DFT results

| crystal | space group | case | expt. | functional | remark | top optical phonon [cm⁻¹] |
|---|---|---|---|---|---|---|
| karrooite (MgTi2O5) | Cmcm | - | highest zone-centre phonon = 784 cm⁻¹ (at room temperature, by Raman spectroscopy, on a powder) | DFT (r2SCAN) | without LO-TO splitting | 790 |
| strontium zirconium oxide (Sr<sub>6</sub>ZrO<sub>8</sub>) | #225 | - | - | PET-OMAD-S (machine-learned potential) | without LO-TO splitting | 549 |
| Ba2ZnNAs | P21/m | - | - | PET-MAD-S 1.6 (machine-learned potential) | without LO-TO splitting | 557 |
| calcium indium fluoride (CaInF<sub>6</sub>) | #225 | - | - | DFT (r2SCAN) | without LO-TO splitting | 540 |
| orthorhombic TbNi(SO₄)(OH)₃ | Pnma | - | - | r2SCAN+U | without LO-TO splitting | 3641 |
| rubidium silver hafnium fluoride (RbAgHfF<sub>6</sub>) | #149 | on the lattice of KAgHfF6 | - | DFT-PBEsol | without LO-TO splitting | 577 |
| Pb2SnSSe2 | P-3m1 | -1% biaxial strain in the (10-10) plane | - | PET-MAD-S 1.6 (machine-learned potential) | without LO-TO splitting | 197 |
| B19 TiAu martensite | - | +1.5% biaxial strain in the (001) plane, other dimensions held | - | hybrid DFT (HSE06) | without LO-TO splitting | 213 |
| SnV2O7 | Pa-3 | - | - | DFT (r2SCAN) | without LO-TO splitting | 1055 |
| YAu2Si2 | I4/mmm | +4.5% shear strain between [110] and [001] | - | DFT (r2SCAN) | without LO-TO splitting | 483 |
| Au-In compound AuIn<sub>2</sub> | #140 | - | - | PET-OMat-S (machine-learned potential) | doubtful: it relaxed to a cell whose proportions differ from the given one's by over 8%; without LO-TO splitting | 127 |
| Zn2In2O5 | P63/mmc | - | - | DFT (r2SCAN) | without LO-TO splitting | 697 |
| NbPdAl | I4mm | - | - | SevenNet-l3i5 (machine-learned potential) | without LO-TO splitting | 344 |
| ZrCu2Ni2Ga | Imm2 | +1% biaxial strain in the (001) plane | - | DFT (r2SCAN) | without LO-TO splitting | 362 |
| K<sub>3</sub>SbS<sub>4</sub> | #36 | - | highest zone-centre phonon = 390 cm⁻¹ (powder, Raman) | rVV10 | without LO-TO splitting | 348 |
| lithium osmium fluoride (LiOsF<sub>6</sub>) | #149 | - | - | PBEsol+U | without LO-TO splitting | 663 |
| Ba<sub>3</sub>SrZn<sub>2</sub>Bi<sub>2</sub>Sb<sub>2</sub> | #6 | - | - | PET-OMat-S (machine-learned potential) | without LO-TO splitting | 177 |
| CaSb<sub>2</sub>F<sub>12</sub> | #5 | - | - | r2SCAN+rVV10 | without LO-TO splitting | 707 |
| Ti-Ag compound Ti<sub>2</sub>Ag | #139 | -1.5% uniaxial strain along [001] | - | AM05 | without LO-TO splitting | 300 |
| Er3O2F5 | Pnma | - | - | DFT (r2SCAN) | without LO-TO splitting | 615 |
| Ba3MgSi2O8 | P-3 | - | - | DFT (r2SCAN) | without LO-TO splitting | 985 |
| NbO2 | P21/c | - | - | PBEsol+U | without LO-TO splitting | 710 |
| WC-type MoC | - | -1% biaxial strain in the (0001) plane | - | hybrid DFT (HSE06) | without LO-TO splitting | 640 |
| W-Pt compound WPt<sub>5</sub> | #189 | - | - | CHGNet 0.3.0 (machine-learned potential) | without LO-TO splitting | 139 |